Simulation summary

r²SCAN run on MgPt3O6 (space group Cmmm) finished: mean on-site interatomic force constant (IFC) for Mg = 91 N/m, mean on-site interatomic force constant (IFC) for Pt = 597 N/m, mean on-site interatomic force constant (IFC) for O = 289 N/m
HSE12s run on rutile-type ZrO2 (space group P42/mnm) finished: calculated direct gap Eg,dir = 5.517 eV [experimental value: ZrO2 (monoclinic, P21/c): smallest direct gap = 5.3 eV (electron energy loss spectroscopy)]
r²SCAN run on CaPtAu (space group Imma) finished: DOS at the Fermi level (SOC included) = 0.28 per eV per atom
PBEsol run on RhGeO4 (space group Cmmm), +1% uniaxial strain along [010] finished: electronic density of states near the Fermi level (within about 0.2 eV) = 0.493 states/eV per atom, E(ε) − E(0) = 1.648 meV per atom, stress along the uniaxial loading direction (positive for tension) = 5.046 GPa
r²SCAN run on La2Rh3PdSi4 (space group P-4m2) finished: interband part of Im ε(ω) at a photon energy of 0.5 eV = 70, interband part of Im ε(ω) at a photon energy of 0.75 eV = 57, interband part of Im ε(ω) at a photon energy of 1 eV = 38, interband part of Im ε(ω) at a photon energy of 1.25 eV = 24, interband part of Im ε(ω) at a photon energy of 1.5 eV = 15, interband part of Im ε(ω) at a photon energy of 2 eV = 12
r²SCAN run on Ca5Ge3O11 (space group P-1), XPS Ge 3d signal, reference: germanium, in space group 227 finished: binding energy with respect to the top of the valence band = 28.37 eV, core-level shift = -0.99 eV, initial-state contribution to the binding energy shift = -2.29 eV, core-level shift due to final-state effects = 1.30 eV
r²SCAN run on Mg8PdCu2 (space group Immm) finished: density of states at the Fermi energy = 0.34 per eV per atom
r²SCAN+rVV10 with HSE06 band edges run on P4/nmm LaOBr(001) on F-43m CdS(100) finished: valence band offset of LaOBr with respect to CdS = -1.39 eV, conduction band offset of LaOBr with respect to CdS = 1.52 eV